PBEsol gives Cu1 Ga5 (I4/mcm) (remark: doubtful) a density of states within about 0.4 eV of the Fermi energy of 0.334 states/eV per atom.
PBEsol gives TiCr2 (Fd-3m) a density of states within about 0.4 eV of the Fermi energy of 0.657 states/eV per atom.
HSE12 predicts that N6 Nb1 Ti4 Zr1 (P3m1) has a density of states within about 0.4 eV of the Fermi energy of 0.302 states/eV per atom.
mBEEF gives Cu1 Mg7 O8 (R-3m) (pressure: 15 GPa) a density of states within about 0.4 eV of the Fermi energy of 0.159 states/eV per atom, a spin polarisation in the vicinity of the Fermi level of -99.99 % and a maximum local spin moment of 0.663 Bohr magnetons.
LDA predicts that Heusler TaCo<sub>2</sub>Al has a density of states within about 0.4 eV of the Fermi energy of 0.875 states/eV per atom, a spin polarisation in the vicinity of the Fermi level of -4.58 % and a maximum local spin moment of 0.525 Bohr magnetons. When it is measured, the ordered moment is 0.75 μB (for Co).
AM05 predicts that Ca1 Ga6 Ni2 Pd2 (Amm2) has a density of states within about 0.4 eV of the Fermi energy of 0.379 states/eV per atom.
PBEsol gives Sc substituting for Y (site 2 of 2) in Y3BiTe2 (C2/m) (1 in 15) a density of states within about 0.4 eV of the Fermi energy of 0.472 states/eV per atom.
SOGGA11 gives vanadium on the titanium site in NiAs-type titanium(II) selenide (substitution level 1/18) a density of states within about 0.4 eV of the Fermi energy of 0.761 states/eV per atom.
PBEsol gives In substituting for Al in LaPd2Al3 (P6/mmm) (16.7% In) a density of states within about 0.4 eV of the Fermi energy of 0.478 states/eV per atom.
AM05 predicts that a neutral W vacancy (next to 4 Ta and 4 W) in Ta2Nb2W7Mo (P3m1) (36-atom cell) has a density of states within about 0.4 eV of the Fermi energy of 0.593 states/eV per atom.
LDA gives gold on the iridium site (Au<sub>Ir</sub>) (site 3 of 3) in Ir3 Ru1 (C2/m) (substitution level 1/24) a density of states within about 0.4 eV of the Fermi energy of 0.936 states/eV per atom.
HSE06 gives Ga substituting for Al (6-fold site) in Ti6Al7 (R-3m) (1 in 28) a density of states within about 0.4 eV of the Fermi energy of 0.377 states/eV per atom.
r2SCAN+rVV10 gives Hf3ZrZn2In2 (I4mm) a density of states within about 0.4 eV of the Fermi energy of 0.734 states/eV per atom and an enthalpy of mixing ΔH<sub>mix</sub> from the P4/mmm end members Zr<sub>2</sub>ZnIn and Hf<sub>2</sub>ZnIn of -1.509 meV atom⁻¹.
HSE06 predicts that Ga1 Rh9 W2 (P4/mmm) has a density of states within about 0.4 eV of the Fermi energy of 0.410 states/eV per atom.
r²SCAN predicts that Ba1 Co1 Ga6 (P4/mmm) has a density of states within about 0.4 eV of the Fermi energy of 0.495 states/eV per atom.
HSE06 gives ordered TiCoSi<sub>0.5</sub>Ge<sub>0.5</sub> (Pmc2<sub>1</sub>) (4/4 SL) a density of states within about 0.4 eV of the Fermi energy of 0.465 states/eV per atom.